| Crystal | Space group | Case | Theory | Remark | Work function [eV] | experimental value |
|---|---|---|---|---|---|---|
| La2RuPd3Ge4 | P-4m2 | (001) surface, ending in half a plane of La over Pd | r²SCAN | - | 2.04 | - |
| Ga2 Hf6 Lu4 N5 | C2/m | (20-1)-oriented surface | GGA-PBEsol | - | 3.94 | - |
| Ni3 Ru1 Y4 | P4/mmm | (110)-oriented surface, 7.1 Å film | r²SCAN | - | 3.46 | - |
| Hf2 In1 Nb1 | Cmcm | (221)-oriented surface | r²SCAN | - | 4.26 | - |
| Sr2Ag2SbP | P-6m2 | (0001) surface, ending in half a plane of Sr over AgSb | r²SCAN+rVV10 | - | 1.72 | - |
| C1b MnRhSb | - | (110)-oriented surface, 6.4 Å film | vdW-DF2 | - | 4.74 | - |
| Ni1 Pt2 Ta1 | Pmmn | (012)-oriented surface, no spin | r²SCAN | - | 5.08 | - |
| Pt1 S1 Se1 | - | I replacing Se (I_Se) in a sheet, 1 in 12 | r²SCAN+SOC | doubtful | 5.21 | - |
| Ga1 Ni1 Ta1 | P-6m2 | (11-20)-oriented surface, 10.3 Å film | r²SCAN | - | 4.73 | - |
| ZrMnGe | Pnma | (001) surface, ending in half a plane of Mn over Mn | r²SCAN | - | 4.03 | - |
| As2 Cu4 K1 | R-3m | (10-11)-oriented surface, outermost layer half a layer of K, subsurface Cu | r²SCAN | - | 3.42 | - |
| Hf2 Os10 Sc5 Ta3 | R-3m | (11-26)-oriented surface | r²SCAN | - | 3.95 | - |
| Cr1 V3 W1 | C2/m | (001)-oriented surface, 17.5 Å film | N12 | - | 3.47 | - |
| Al1 Ga2 Ni2 | P-3m1 | (01-11)-oriented surface, no spin | r²SCAN | - | 4.50 | - |
| Ga1 In3 Rh4 | P4/mmm | (104)-oriented surface, outermost layer Ga1 In3 Rh4, subsurface Ga1 In3 Rh4 | r²SCAN | - | 4.73 | - |
| Cl2 Lu2 Pb1 | R-3m | nanosheet, 3 layers | r²SCAN+D3(BJ) | - | 3.35 | - |
| HfRh4Zn3 | P4/mmm | (101) surface, ending in half a plane of Rh over 2 Zn | r²SCAN | - | 4.67 | - |
| HfTa2Ge2 | P4/mbm | (100) surface, 13.9 Å film | r²SCAN | - | 4.40 | - |
| Nb2 Ni3 Si1 | P6_3/mmc | (10-10)-oriented surface | r²SCAN | - | 4.26 | - |
| Mg1 Si2 Sr1 | Pnma | (100)-oriented surface, outermost layer Mg, subsurface Si | r²SCAN | - | 3.66 | - |
| Al3 Au1 Hf2 | R-3m | (01-15)-oriented surface | r²SCAN | - | 4.12 | - |
| Ca1 Co2 Ge2 | I4/mmm | (101)-oriented surface, outermost layer half a layer of Ca, subsurface Co | r²SCAN | - | 3.25 | - |
| omega-Zr | P6/mmm | (10-11) surface | r²SCAN+D4 | - | 3.79 | Zr (P63/mmc): work function 4.05 eV (photoelectric measurement) |
| Co1 Nb1 Si1 | P4/nmm | (001)-oriented surface, 12.3 Å film | GGA-PBEsol | - | 3.43 | - |
| Ga1 Ni2 | P6_3/mmc | (10-10)-oriented surface, outermost layer half a layer of Ni, subsurface NiGa | r²SCAN | - | 4.74 | - |
| Ag2 Li1 Mg2 | Cmcm | (150)-oriented surface | r²SCAN | - | 3.70 | - |
| SrGaAl | P-6m2 | (10-11) surface, ending in Al over Sr | r²SCAN | - | 3.37 | - |
| clathrate-I Na4Si23 | - | (110)-oriented surface, outermost layer NaSi, subsurface Si | r²SCAN | - | 3.80 | - |
| Al16 Pt7 Ti6 | Fm-3m | (111)-oriented surface, outermost layer 3 Al, subsurface Al | r²SCAN | - | 4.64 | - |
| Au1 B3 Hf1 Mg1 | P-3m1 | (0001)-oriented surface | r²SCAN | - | 4.21 | - |
| Gd1 Tl3 | Pm-3m | (110)-oriented surface, outermost layer GdTl, subsurface 2 Tl | r²SCAN | - | 3.35 | - |
| Au1 S4 V2 | Imm2 | (010)-oriented surface, outermost layer Au, subsurface 2 S | r²SCAN | - | 4.64 | - |